rhombohedral RbHoO2 (0001)/cubic CdS (110) junction by r2SCAN+rVV10 → work of separation 0.270 J/m2, shortest interfacial contact distance 3.47 Å, interfacial dipole shift -2.76 eV
TiAl(101) on Al2O3(0001) (corundum structure) by r2SCAN+rVV10 (remark: this method failed a lab check: a work of adhesion's change between two substrates) → work of separation 1.52 J/m2, min(W_sep, 2γ_metal) 1.52 J/m2, contact angle θ 105 °
BaLaMg2Sn2 (space group P-3m1) by r2SCAN → Ba-site Vzz -4.09 ×10²¹ V/m², quadrupole asymmetry parameter for barium 0.00, Ba quadrupolar coupling constant CQ (absolute value) 23.4 MHz, highest Ba NQR frequency 11.7 MHz, La-site Vzz 0.29 ×10²¹ V/m², quadrupole asymmetry parameter for lanthanum 0.00
BaSc2Se4O12 (space group P-1), hole carriers by HSE06 + spin-orbit coupling → maximum PF/τ at 300 K 7.6 ×10¹⁰ W/(m K² s), maximum PF/τ at 600 K 13 ×10¹⁰ W/(m K² s), maximum PF/τ at 900 K 14 ×10¹⁰ W/(m K² s)
BiHfMg (space group P4/nmm) by LDA (remark: doubtful: it includes the strain energy of another functional's geometry) → ΔHf -0.31 eV per atom
Ti2BiLiO6 (space group R3) by r2SCAN → calculated lowest direct energy gap with spin–orbit effects 2.97 eV
ordered In0.5Ga0.375Al0.125Sb (space group P-4m2) by PET-OMat-S (machine-learned potential) → atomic volume 33.2 Å^3/atom
GaBa3O4F (space group I4/mcm) by r2SCAN → vibrational Helmholtz free energy at 50 K 43 meV atom⁻¹, vibrational Helmholtz free energy at 100 K 39 meV atom⁻¹, vibrational Helmholtz free energy at 200 K 22 meV atom⁻¹, vibrational Helmholtz free energy at 298 K -4 meV atom⁻¹, vibrational Helmholtz free energy at 600 K -127 meV atom⁻¹, vibrational Helmholtz free energy at 1000 K -346 meV atom⁻¹
CuPtNi14 (space group Amm2) by r2SCAN → plasma energy ħω_p 5.13 eV, Fermi velocity vF (rms) 3.18 ×10⁵ m/s, ρλ 8.51 ×10⁻¹⁶ Ω m², lowest Drude plasma frequency 4.77 eV, Drude plasma energy (maximum over directions) 5.33 eV, figure of merit ρλ along the optimal transport axis 7.98 ×10⁻¹⁶ Ω m²
IrZrCaO6 (space group P-31c) by r2SCAN → number of 4d electrons per zirconium atom in filled states 1.7, VBM-referenced center of mass of the occupied Zr 4d partial DOS -3.71 eV, number of 5d electrons per iridium atom in filled states 6.0, VBM-referenced center of mass of the occupied Ir 5d partial DOS -5.04 eV, number of 2p electrons per oxygen atom in filled states 4.9, VBM-referenced center of mass of the occupied O 2p partial DOS -2.83 eV
CrBa3O5 (space group I4/mcm) by r2SCAN+U → atomic volume 17.3 Å^3/atom
β-PbO (space group Pbcm) by DD-RSH-CAM → calculated direct gap Eg,dir 3.559 eV; vs experimental value: PbO (P4/nmm): smallest direct gap = 2.84 eV (300 K, optical absorption)
MoP (space group I41md), (110) surface, 6.8 Å film by HSE06 → workfunction 4.33 eV
BiLa6Sb2As3 (space group C2/m) by r2SCAN+rVV10 → average Bader volume of La 23.9 Å^3, average Bader volume of Bi 44.7 Å^3, average Bader volume of Sb 43.7 Å^3, average Bader volume of As 37.2 Å^3
MgCu4Sn-type Ni4MgGd by r2SCAN → K0 131 GPa
brookite TiO2, promethium substituting for titanium, Δμ at the growth limit of lowest defect ΔHf by r2SCAN with HSE06 band edges → formation energy (charge +2, Fermi level at VBM) 2.39 eV, formation energy (charge -1, Fermi level at VBM) 4.35 eV
LaOS (space group Cmce), (110) face, outermost layer La, subsurface S, from the bulk band edges by HSE06 → conduction band minimum below the vacuum level 1.17 eV
L12 ZrPt3 (space group Pm-3m) by r2SCAN → imaginary part of the interband dielectric function at 3 eV 33, imaginary part of the interband dielectric function at 5 eV 10
GaBaF5 (space group P212121), gallium self-interstitial by r2SCAN with HSE06 band edges (remark: further charges may be stable) → charge-state transition level (2+/3+) referenced to the VBM 4.62 eV, charge-state transition level (2+/3+) under the CBM 3.91 eV, charge-state transition level (+/2+) referenced to the VBM 4.63 eV, charge-state transition level (+/2+) under the CBM 3.91 eV
GaPSb (Sb fraction 0.75)/In0.125Al0.875As0.0625P0.9375 heterostructure on a (110) In0.176Ga0.824As substrate by HSE06 + spin-orbit coupling → barrier height for electrons going from GaP0.25Sb0.75 to In0.125Al0.875As0.0625P0.9375 -0.0737 eV, barrier height for holes going from GaP0.25Sb0.75 to In0.125Al0.875As0.0625P0.9375 1.52 eV, calculated band gap of GaP0.25Sb0.75 0.508 eV, calculated band gap of In0.125Al0.875As0.0625P0.9375 1.96 eV
CrKRbO3 (space group P-1) by HSE06 → calculated VBM–CBM gap 3.38 eV
tapiolite-(Mn) (Ta2MnO6) by r2SCAN+U → E above hull 10 meV atom⁻¹, ρ 8.00 g/cm³, heat of formation with spin-orbit effects included -2.989 eV per atom; vs experimental value: Ta2MnO6 (manganotantalite, Pbcn): density = 8.003 g/cm³ (given as specific gravity)
Cu4AgBi (space group F-43m) by r2SCAN → mean Bader charge on copper atoms -0.07 e, mean Bader charge on silver atoms 0.01 e, mean Bader charge on bismuth atoms 0.25 e
half-Heusler ZnNiSb by r2SCAN → ρ 8.03 g/cm³, decomposition energy ΔEd (compound minus competing phases) -28 meV atom⁻¹, energy of cohesion 3.13 eV per atom, DOS at EF 0.36 per eV per atom
NbTiBiO6 (space group Pna21), (001) face by r2SCAN → surface energy per unit area 0.75 J/m2
Mg8Ir2Ga (space group C2/m) by r2SCAN → density of states at the Fermi energy including spin-orbit interaction 0.30 per eV per atom
Sr2CaAs2 (space group P-3m1) by r2SCAN+rVV10 → E(VB) − E(VB−1) 1.10 eV
Rh4NbHf5 (space group P4/mmm) by r2SCAN → density of states at the Fermi energy including spin-orbit interaction 0.72 per eV per atom, spin-orbit-corrected cohesive energy E_coh 6.48 eV per atom
YTbRb2O4 (space group P-3m1), zirconium substituting for yttrium by r2SCAN with HSE06 band edges (remark: further charges may be stable) → unpaired-spin count for q = +1 0.00, unpaired-spin count for q = 0 1
Al4N3P (space group P-43m) by PET-OMat-S (machine-learned potential) → softest optical mode frequency at q = 0 (negative if unstable) 231.5 cm^-1, lattice thermal conductivity (κxx + κyy + κzz)/3 at 300 K 53.75 W/mK, average lattice thermal conductivity of the isotopically pure crystal at 300 K 53.76 W/mK
Sc3GaO6 (space group R-3), Sc on Ga's site, site 3b at 0 0 0.5, in the growth that favours it most by r2SCAN with HSE06 band edges (remark: further charges may be stable) → formation energy (charge 0, Fermi level at VBM) 0.04 eV
Cr5W3 (space group P4/mmm) by PET-OMat-S (machine-learned potential) → ΔHf 0.06 eV per atom